Calculations on AlBO3 (space group C2/c) with AFQMC on the volume (with the RPA's size correction) yield a volume by AFQMC of 7.50 Å³ per atom, a correction by AFQMC to the volume of 0.1 % and a bulk modulus by AFQMC of 258 GPa. In the lab, AlBO3 (R-3c) shows a volume of 7.91 Å³/atom (diffraction) and a bulk modulus of 207.2 GPa (synchrotron powder XRD in a diamond anvil cell at room temperature).